First-principles data

With r²SCAN+rVV10, we obtain for stannite Cu2CdSiTe4 (I-42m) a thermal pressure coefficient along the a axis at room temperature of 1.5 MPa/K, a thermal pressure coefficient along the b axis at room temperature of 1.5 MPa/K and a c-axis thermal pressure coefficient at room temperature of 1.4 MPa/K.

Calculations on O on P's site in Sr2AlGeP (P21/m) (in the growth that favours it most) with r²SCAN+rVV10 with HSE06 band edges yield a defect formation energy with E_F halfway between the VBM and CBM of 0.46 eV.

Calculations on electrons in BaAgInSe3 (P21/m) with HSE06+SOC yield a peak τ-scaled power factor σS²/τ at room temperature under the constraint abs(S) ≥ 100 μV K⁻¹ of 1.8 ×10¹⁰ W/(m K² s), a peak τ-scaled power factor σS²/τ at 600 K under the constraint abs(S) ≥ 100 μV K⁻¹ of 5.4 ×10¹⁰ W/(m K² s) and a peak τ-scaled power factor σS²/τ at 900 K under the constraint abs(S) ≥ 100 μV K⁻¹ of 22 ×10¹⁰ W/(m K² s).

Calculations on hexagonal ordered Hf0.5Ti0.5B2 (P6/mmm) with DFT-r2SCAN yield a bulk modulus B of 257 GPa.

With DFT-r2SCAN, we obtain for orthorhombic La3PdAu2 (Cmmm) a mean atomic volume of 26 A^3/atom.

Calculations on rock-salt YSe (Fm-3m) with DFT-r2SCAN yield a bulk modulus B of 85 GPa. As measured, it has a bulk modulus of 82 GPa (powder, high-pressure energy-dispersive XRD).

Calculations on rhombohedral AlAsO3 (R-3) with DFT-HSE06 yield a calculated E_g (direct) of 5.86 eV.

With DFT-r2SCAN, we obtain for cubic Ru2Zn3 (P4_132) a wavelength of the reflectance dip of 690 nm and a R_min at the reflectivity dip of 54 %.

With r²SCAN+U, we obtain for CsGdMo2O8 (Pccm) a mean atomic volume of 16 A^3/atom. Measurements on CsGdMo2O8 (P2/c) find a volume of 16.25 Å³/atom (300 K, diffraction).

With r²SCAN+rVV10 with HSE06 band edges, we obtain for the ZrNI/MoSi2N4 vdW heterojunction a CBO (ZrNI relative to MoSi2N4) of -0.601 eV.

With r²SCAN+rVV10, we obtain for monoclinic Y3ZnTe (C2/m) a ⟨q_Bader⟩(Y) of 1.08 e, a ⟨q_Bader⟩(Zn) of -1.58 e and a ⟨q_Bader⟩(Te) of -1.67 e.

With DFT-r2SCAN, we obtain for Ag3Zn2In (Pmmn) a principal EFG component V_zz at the Zn site of 2.66 ×10²¹ V/m², a η_Q(Zn) of 0.59, a Zn NQCC (absolute value) of 7.83 MHz, a max. NQR freq. (Zn) of 2.22 MHz, a principal EFG component V_zz at the In site of -3.26 ×10²¹ V/m² and a η_Q(In) of 0.40.